Formula; Space group; Case; Functional; Remark; Result; measured
Ti3Fe2Co; P-3m1, trigonal; -; r²SCAN; -; "Ti 3d PDOS per atom integrated over occupied states 2.9; occupied Ti 3d band center relative to the Fermi level -2.18 eV; Fe 3d PDOS per atom integrated over occupied states 6.9; occupied Fe 3d band center relative to the Fermi level -1.87 eV; Co 3d PDOS per atom integrated over occupied states 7.8; occupied Co 3d band center relative to the Fermi level -2.46 eV"; -
antiperovskite Na3OCl(210) surface; -; NaCl-terminated, with Na2O beneath, from the bulk band edges; HSE06; -; surface EA 1.62 eV; -
CdCl2; P3m1, trigonal; -; mTASK; -; calculated minimum vertical band gap 6.147 eV; CdCl2 (R-3m): band gap 6.4 eV (single crystal, near-normal-incidence reflectance)
Ca3Mg3In8; C2/m, monoclinic; O_i (q = 0), 28-atom cell, from the pure elements; PBEsol; -; E_form -4.58 eV; -
LaPt2Au; C2/m; -; HSE06; -; average volume per atom 19.4 Å³ per atom; -
K6MnF12; R-3, rhombohedral; -; HSE06; -; "maximum absolute local magnetic moment on Mn (atomic-sphere integration) 2.55 Bohr magnetons; maximum absolute local magnetic moment on F (atomic-sphere integration) 0.34 Bohr magnetons"; -
Ca4In5Sn2; P2/m, monoclinic; -; r²SCAN; -; "unscreened free-electron (Drude) plasma energy 4.52 eV; minimum unscreened plasma energy over polarizations 3.48 eV; lowest plasmon excitation energy 11.84 eV; quasi-static Q_LSPR (−ε_1/ε_2) at 633 nm 0.68; percentage of solar radiation absorbed by an opaque slab 30 %; visible light transmission (VLT) through a 10 nm film 28 %"; -
Pb2Zn3S5; R3m; at 6 GPa; PBEsol; -; calculated minimum vertical band gap 0.776 eV; -
rhombohedral Al4C3; -; Pr on Al's site, site 6c at 0 0 0.29; r²SCAN with HSE06 band edges; -; "number of unpaired electrons outside 4f shells in charge state +1 1; number of unpaired electrons outside 4f shells in charge state 0 0.00"; -
Ag4Au3Zn; C2/m, monoclinic; -; r²SCAN; -; average volume per atom 17.0 Å³ per atom; -
CdBe2Se3; Fdd2, orthorhombic; Se_Cd; r²SCAN with HSE06 band edges; further charges may be stable; "no-phonon line energy for hole trapping by the defect in charge state -2 1.74 eV; Franck-Condon shift d_FC for capture of a hole by a center of charge -2 0.42 eV; average phonon energy ⟨ħω⟩ for hole trapping at a defect of charge -2 36 meV; HR factor S, lower limit (h⁺ capture, charge state -2) 11.7; classical NMP hole-capture barrier (initial charge state -2) 1.05 eV; emission peak energy for radiative hole capture in charge state -2 1.32 eV"; -
Cr2O(PO4); C2/c; -; r²SCAN+U; -; "phonon cutoff frequency 1173 cm-1; highest longitudinal-optic mode frequency at the Brillouin zone centre 1170 cm-1; mean vibrational frequency 468 cm-1; Debye temperature from the mean phonon frequency 899 K; largest gap in the vibrational density of states (VDOS) 306 cm-1; zero-point energy correction 87.1 meV/atom"; -